r²SCAN predicts that Rb2C3O3N3H (space group Cmcm) has a per-atom electron population of the occupied Rb(4p) states of 6.0, a barycentre of the filled part of the Rb 4p band referenced to the valence band edge E_v of -8.76 eV, a per-atom electron population of the occupied C(2p) states of 1.8, a barycentre of the filled part of the C 2p band referenced to the valence band edge E_v of -5.97 eV, a per-atom electron population of the occupied O(2p) states of 4.8 and a barycentre of the filled part of the O 2p band referenced to the valence band edge E_v of -2.41 eV.
a hybrid's calculation of manganese's light (HSE06 ΔSCF on r2SCAN+U's structure, scaled to measurement) predicts that Ba4MgTa10O30 (space group Imm2) has a Mn²⁺ emission energy of 1.917 eV.
r²SCAN gives Mg3Ir2In (space group Cmmm) a calculated band-gap energy of 0.0 eV.
HISS predicts that the ZrRh5Al4(110) surface (space group P4/mmm) (d_slab = 8.4 Å) has a calculated band-gap energy of 0.0 eV.
r²SCAN predicts that HfRhIn5 (space group P4/mmm) has an ε″ (interband, 3 eV) of 17 and an ε″ (interband, 5 eV) of 8.0.
r²SCAN gives dolomite (CaMg(CO3)2) an equilibrium crystal shape (ECS) elongation of 1, a flatness of the equilibrium crystal shape of 1.33, a largest {hkl} Wulff area fraction of 79 %, a weighted surface energy of the Wulff shape of 0.60 J m-2, a ΔE_f (5 nm particle) of -2.273 eV atom⁻¹ and a particle sphericity from the Wulff construction of 0.862.
r²SCAN predicts that Tl2Cu2PuS4 (space group C2/m) has a volume of 23 Å^3/atom.
r2SCAN+rVV10 predicts that SrAs2O4 (space group C2) has a calculated monolayer band gap of 4.33 eV and a calculated lowest single-layer direct bandgap of 4.38 eV.
r²SCAN gives a neutral missing Rh atom in RhZn (space group Pm-3m) (under rhodium-rich conditions) a formation energy of 1.1 eV.
r²SCAN gives BiGa2OF7 (space group Imm2) an energy spacing of the two uppermost valence bands of 0.34 eV.
r²SCAN gives KNa2CuO2 (space group I4mm) a low-frequency dielectric constant of 8.
SevenNet-l3i5 (machine-learned potential) predicts that Ca2Ga2O5 (space group Fmmm) has a Debye temperature (elastic) of 499.5 K.
r2SCAN+rVV10 predicts that the (001) surface of Mg4ZnIn3 (space group P4/mmm) has a γ_surf of 0.8 J m-2.
r2SCAN+rVV10 predicts that CrW3C2N2 (space group P3m1) has a volume of 10 Å^3/atom.
r2SCAN with HSE06 band edges predicts that As-site S in Ta4Co5As5 (space group I-4) (2c site (0, 0.5, 0.25)) has a (+1/0) thermodynamic transition level above the valence band edge of 1.83 eV and a donor ionization energy (+1/0) of 0.05 eV.
GW (G0W0 from r2SCAN) predicts that ScGaAlN3 (space group Imm2) (at 7.5 gigapascals) has a calculated lowest direct band-gap energy E_dir of 3.596 eV.
HSE predicts that Ba2Mg2Sb2O (space group P6_3/mmc) has a calculated direct band gap of 2.01 eV, a bandgap calculated with spin–orbit coupling (SOC) of 1.18 eV and a calculated smallest direct gap including spin–orbit coupling (SOC) of 1.95 eV.
r²SCAN predicts that MgB2O4 (space group C2/c) has a bulk elastic modulus of 166 GPa.
r²SCAN predicts that ZrTaFe (space group Imma) has a bulk elastic modulus of 148 GPa.
r²SCAN gives Ir19Al16Si26 (space group C2) a DOS at the Fermi level of 0.26 per eV per atom.
r2SCAN+rVV10 gives Cu(AsF6)2 (space group P-1) (temperature: 300 K) a median MFP of heat-carrying phonons of 8.1 nm, a median speed of heat-carrying phonons of 1.9 km/s and a median heat-carrier lifetime of 3.8 ps.
r2SCAN+rVV10 gives a neutral F interstitial in HfTe2 (space group P-3m1) (under -2.4% of biaxial strain in the (0001) plane, 27-atom cell, Hf-rich) (remark: doubtful: it includes the strain energy of another functional's geometry) a formation energy of -2.3 eV.
GFN1-xTB (tight binding) gives Ga3PAs2 (space group P3m1) ([0001] axis strained uniaxially by +1.5%) an E_strain of 1.681 meV per atom and a tension-positive uniaxial stress of 1.524 GPa.
r²SCAN gives AgSF (space group P-1) a second-order elastic constant C45 of 4.1 GPa, a second-order elastic constant C46 of 1.5 GPa and a second-order elastic constant C56 of -1.9 GPa.
r2SCAN+rVV10 gives TlAcCl4 (space group Pnma) a closest Ac–Cl contact distance of 2.98 angstrom and a closest Tl–Cl contact distance of 3.10 angstrom.
HSE gives I-42d CuGaSe2(110) on F-43m SiGe(110) (remark: not checked against measurements) a hole barrier from CuGaSe2 into SiGe of -0.74 eV.
r²SCAN predicts that Mg2Ru2In (space group Cmmm) has a Mg-site V_zz of -2.87 ×10²¹ V/m², a Mg quadrupolar asymmetry parameter η_Q of 0.85, a magnitude of C_Q(Mg) of 13.8 MHz, a max. NQR freq. (Mg) of 3.75 MHz, a Ru-site V_zz of 3.43 ×10²¹ V/m² and a Ru quadrupolar asymmetry parameter η_Q of 0.81.
r²SCAN predicts that V6IrAu (space group Pm-3) has a volume of 14 Å^3/atom.
r²SCAN predicts that Nd6Si4S17 (space group P-1) has a per-atom electron population of the occupied Nd(5d) states of 1.7, a per-atom electron population of the occupied Si(3p) states of 2.2, a per-atom electron population of the occupied S(3p) states of 4.7 and a barycentre of the filled part of the S 3p band referenced to the valence band edge E_v of -2.12 eV.
HSE predicts that HfIrCuIn (space group F-43m) has a calculated band-gap energy of 0.0 eV.
HSE gives the Na3Ca3GaP4(11-20) surface (space group P6_3mc) (outermost layer Na (out of NaCaP), subsurface CaP (out of NaCaP) and NaCaGaP2, from the bulk band edges) an E_vac − E_VBM of 2.7 eV.
r²SCAN predicts that Ta2WB2 (space group P4/mbm) has a magnetization M of 0.0 μ_B/atom.